r²SCAN predicts that Ti<sub>3</sub>Fe<sub>8</sub>Sn (space group R3m) has a shear modulus of 85.4 GPa, an elastic modulus (E) of 212 GPa, a negative ratio of transverse to axial strain of 0.24, a calculated density of 7.21 g/cm³, a K of 139 GPa and a Ranganathan–Ostoja-Starzewski anisotropy index of 0.21.

r2SCAN+U predicts that SrFe<sub>2</sub>O(PO<sub>4</sub>)<sub>2</sub> (space group Pnma) has a V/N of 12.5 Å^3/atom.

HSE06+SOC predicts that the In<sub>x</sub>Ga<sub>1−x</sub>Sb (x = 0.25)/AlSb heterojunction on a (001) InP<sub>0.8125</sub>Sb<sub>0.1875</sub> substrate has a conduction band offset ΔE<sub>c</sub> (positive if lower in In<sub>0.25</sub>Ga<sub>0.75</sub>Sb) of 0.315 eV, a valence band offset ΔE<sub>v</sub> (positive if lower in AlSb) of 0.516 eV, a computed band gap E<sub>g</sub> of In<sub>0.25</sub>Ga<sub>0.75</sub>Sb of 0.455 eV and a computed band gap E<sub>g</sub> of AlSb of 1.29 eV.

PET-OMATPES (a learned potential that was trained on r2SCAN), at its own relaxed structure and not DFT's gives Heusler Ni<sub>2</sub>HfGa a V/N of 13.6 Å^3/atom. In experiments on Ni2HfGa (Fm-3m), the volume is 13.81 Å³/atom (diffraction).

r2SCAN+rVV10 predicts that ordered Ba<sub>0.5</sub>Ca<sub>0.5</sub>Te (space group R-3m) has an average self-force constant of Ba of 66 N/m, an average self-force constant of Ca of 55 N/m and an average self-force constant of Te of 64 N/m.

HSE06 gives the (110) surface of V2SiO4 (space group Pnma) (ending in 2 O over SiO, O, V and 2 V, from the bulk band edges) a surface electron affinity χ of 2.17 eV.

r2SCAN+rVV10 gives the tetragonal Sn (100)/monoclinic HfTe<sub>3</sub> (001) interface a work of separation per unit area of 0.566 J/m², a shortest interfacial contact distance of 3.21 Å and an interfacial contact potential of -0.767 eV.

r2SCAN+rVV10 predicts that Ba<sub>6</sub>ZrS<sub>8</sub> (space group Fm-3m) has a vibrational free energy F<sub>vib</sub> at T = 50 K of 27 meV/atom, a vibrational free energy F<sub>vib</sub> at T = 100 K of 22 meV/atom, a vibrational free energy F<sub>vib</sub> at T = 200 K of 1 meV/atom, a vibrational free energy F<sub>vib</sub> at T = 298 K of -32 meV/atom, a vibrational free energy F<sub>vib</sub> at T = 600 K of -177 meV/atom and a vibrational free energy F<sub>vib</sub> at T = 1000 K of -427 meV/atom.

r2SCAN+U predicts that inverse spinel MgFe<sub>2</sub>O<sub>4</sub> (space group Imma) has a V/N of 10.5 Å^3/atom. Experimentally, MgFe2O4 (P4122) has a volume of 9.98 Å³/atom (diffraction).

r²SCAN gives Fe<sub>4</sub>Co<sub>2</sub>GeSi (space group P-4m2) an optical reflectivity R at 450 nm of 52 %, an optical reflectivity R at 550 nm of 58 %, an optical reflectivity R at 633 nm of 64 % and an optical reflectivity R at 650 nm of 63 %.

HSE06 gives N on the Se site (NSe) in CsTbZnSe<sub>3</sub> (space group Cmcm) (4c position, (x, y, z) = (0, 0.95, 0.25)) (remark: further charges may be stable; 4f levels left out) a charge-state transition level (0/1−) referenced to the VBM of 0.32 eV and a charge-state transition level (0/1−) under the CBM of 2.66 eV.

r²SCAN gives ZrNiZnAl (space group F-43m) a computed energy gap of 0.00 eV.